Calculated properties

## Na2RuO3 (C2/c)
r2SCAN results
rms displacement at 298 K (Na, a): 0.095 Å
rms displacement at 298 K (Na, b): 0.098 Å
rms displacement at 298 K (Na, c): 0.094 Å
rms displacement at 298 K (Ru, a): 0.057 Å
rms displacement at 298 K (Ru, b): 0.056 Å
rms displacement at 298 K (Ru, c): 0.062 Å

## Al₂Cr (Pnma, No. 62)
r2SCAN results
volume: 14.8 Å³ per atom

## amorphous Zr52Hf27Sr21 oxynitride with 16% N
r2SCAN with HSE06's shift results
remark: a learned potential made the glass
calculated Tauc gap: 3.979 eV
refractive index at 633 nm: 2.168

## Al₁₀Fe₂Th (Cmcm, No. 63)
r2SCAN results
calculated band gap: 0.00 eV

## Ni6Pt5Ga (Immm)
r2SCAN results
states at the Fermi level per eV per atom of its element (Ni 3d): 1.45
states at the Fermi level per eV per atom of its element (Pt 5d): 0.62
states at the Fermi level per eV per atom of its element (Ga 4s): 0.054
states at the Fermi level per eV per atom of its element (Ga 4p): 0.23

## MgSc2S4 (Fd-3m), at 300 K
r2SCAN results
frequency below which heat is carried in 100 nm grains (50%): 76 cm-1
frequency below which heat is carried in 100 nm grains (90%): 243 cm-1

## Np₃CuK₄O₁₂ (I4/mmm, No. 139)
r2SCAN results
sizes of spin moments (with spin-orbit coupling, Cu): 0.62 μB
net spin moment (with spin-orbit coupling): 1.92 μB per formula unit

## rock-salt TaC (Fm-3m), +4.5% uniaxial strain along [110]
OFR2 results
density of states within about 0.2 eV of the Fermi level: 0.324 states/eV per atom
mean Fermi velocity: 9.151 10⁵ m/s
Drude plasma energy (mean over directions): 8.073 eV
resistivity times mean free path, ρλ (mean over directions): 7.077 10⁻¹⁶ Ω m²
uniaxial stress, positive in tension: 19.59 GPa
experiment: unstrained TaC (Fm-3m): plasma energy 7.9 eV (fit to optical phase data)

## ZrO₂ (zirconia) (C2/m, No. 12)
LDA results
calculated widest gap near the Fermi level: 3.969 eV
calculated gap between filled and empty levels: 3.969 eV
experiment: ZrO2 (phase not stated): band gap 5.6 eV (nominal reported gap)

## Ga₂AuNiLa (P4/nmm, No. 129)
r2SCAN results
electrons per atom (filled shells, La 5d): 2.2
band centre from the Fermi level (filled shells, La 5d): -2.46 eV
electrons per atom (filled shells, La 4f): 0.2
band centre from the Fermi level (filled shells, La 4f): -1.71 eV
electrons per atom (filled shells, Ni 3d): 8.9
band centre from the Fermi level (filled shells, Ni 3d): -1.76 eV

## Zn₃CuBa (Cmcm, No. 63)
r2SCAN results
states at the Fermi level: 0.59 per eV per atom

## W2RuIr5 (Amm2)
r2SCAN results
permittivity at 633 nm (ε1): 16
permittivity at 633 nm (ε2): 33

## NaSr3TaO6 (R-3c), (01-12) surface, ending in half a plane of NaSr over O
r2SCAN results
tensile surface stress averaged over directions: 0.4 N/m

## W4Rh (I4/m)
PBEsol+DMFT results
largest lasting moment of a d shell in the paramagnet: 0.135 μB
largest instantaneous moment of a d shell: 1.290 μB
mass enhancement of the quasiparticles: 1.049

## SnMnGeO₆ (P4₂nm, No. 102)
r2SCAN+U results
Curie temperature: 18 K
mean field temperature: 28 K
Curie Weiss temperature: 28 K
magnon bandwidth: 12 meV
spin wave stiffness: 9.3 meV Å²
exchange stiffness: 0.12 pJ/m

## K₃SeO₄F (I4/mcm, No. 140), Oᵢ, in the growth that favours it most
r2SCAN with HSE06 band edges results
formation energy with Fermi level at valence band top (charge +2): 1.60 eV
formation energy with Fermi level at valence band top (charge +1): 1.59 eV
formation energy with Fermi level at valence band top (charge 0): 3.19 eV
formation energy with Fermi level at valence band top (charge -1): 6.94 eV
formation energy with Fermi level at valence band top (charge -2): 11.97 eV

## Co₂Ti₃ (P4/mmm, No. 123), (110) face, 4.2 Å film
PBEsol results
calculated band gap: 0.00 eV

## AlNi₂Ru₄Ti₂Si₃ (I4mm, No. 107)
PET-OMat-S (machine-learned potential) results
bulk modulus: 207 GPa

## vacancy-ordered double perovskite potassium hexachlorotitanate, neutral V_Cl, 36-atom cell
r2SCAN results
mean outward shift of the defect site's first shell of neighbours: 0.211 Å
largest shift of a host atom: 0.324 Å

## CoLa₂GeO₆ (P2₁/c, No. 14)
r2SCAN+U results
field gradient Vzz (La): -11.0 ×10²¹ V/m²
field gradient's asymmetry (La): 0.26
quadrupole coupling size (La): 54.8 MHz
highest NQR line (La): 11.7 MHz
field gradient Vzz (Co): 10.2 ×10²¹ V/m²
field gradient's asymmetry (Co): 0.16

## In₂CN₂O₂ (P6₃/mmc, No. 194)
PBEsol results
remark: doubtful
hole mass (harmonic mean over directions): 1.343 m_e

## RbPH₂Cl₈ (P-1, No. 2)
r2SCAN+rVV10 results
field gradient Vzz (H): 2.20 ×10²¹ V/m²
field gradient's asymmetry (H): 0.02
quadrupole coupling size (H): 0.152 MHz
highest NQR line (H): 0.115 MHz

## Ca2BiIrO8 (Cmmm), electrons
HSE06 + spin-orbit coupling results
remark: The electrons are so heavy that they may hop rather than move in bands, which the calculation assumes
Seebeck coefficient at 900 K (doping 1e+18 per cm³): 123 μV/K
Seebeck coefficient at 900 K (doping 1e+19 per cm³): -577 μV/K
Seebeck coefficient at 900 K (doping 1e+20 per cm³): -409 μV/K
Seebeck coefficient at 900 K (doping 1e+21 per cm³): -205 μV/K

## Mg3SeS2 (Cc), (010) surface
r2SCAN results
surface energy: 0.60 J/m²

## CsAuNH₃ (C2/c, No. 15), hole transport
r2SCAN + spin-orbit coupling results
remark: The undoped crystal's own electrons and holes change the coefficient by 10 μV/K or more up to 10¹⁸ per cm³ at 900 K, and the second set's often at heavier doping and lower temperature too. Those values hang on the gap, and on giving electrons and holes the same relaxation time. r2SCAN usually makes a gap too narrow. HSE06 gives these bands a gap of 1.08 eV
Seebeck coefficient at 900 K (doping 1e+18 per cm³): 526 μV/K
Seebeck coefficient at 900 K (doping 1e+19 per cm³): 429 μV/K
Seebeck coefficient at 900 K (doping 1e+20 per cm³): 234 μV/K
Seebeck coefficient at 900 K (doping 1e+21 per cm³): 77 μV/K

## TiHfCN (R-3m, No. 166)
PBEsol results
energy of formation: -1.43 eV per atom

## VCr₂GaO₆ (R3, No. 146)
r2SCAN+U results
electron density of states mass: 18 m_e
effective density of conduction states at 300 K: 1.9e+21 per cm³
distance to the next conduction band of its spin: 0.71 eV
hole density of states mass: 33 m_e
effective density of valence states at 300 K: 4.7e+21 per cm³
distance to the next valence band of its spin: 0.00 eV

## Cu₃CeRb₂Te₅ (C2/m, No. 12)
r2SCAN+rVV10 results
states at the Fermi level per eV per atom of its element (Ce 5d): 0.075
states at the Fermi level per eV per atom of its element (Ce 4f): 1.92
states at the Fermi level per eV per atom of its element (Cu 3d): 0.021
states at the Fermi level per eV per atom of its element (Te 5s): 0.011
states at the Fermi level per eV per atom of its element (Te 5p): 0.29

## AgNiMg₂ (Fm-3m, No. 225), (110) face, 11.1 Å film
r2SCAN results
calculated band gap: 0.00 eV

## GaCsTe₂ (C2, No. 5)
PET-OMAD-S (machine-learned potential) results
remark: without LO-TO splitting
top optical phonon: 231 cm⁻¹

## C30H24MnN4O8 (P-1)
r2SCAN + spin-orbit coupling results
spin magnetisation: 0.09 T

## C₅H₁₂O₄ (I-4, No. 82)
HSE06 results
calculated band gap: 6.93 eV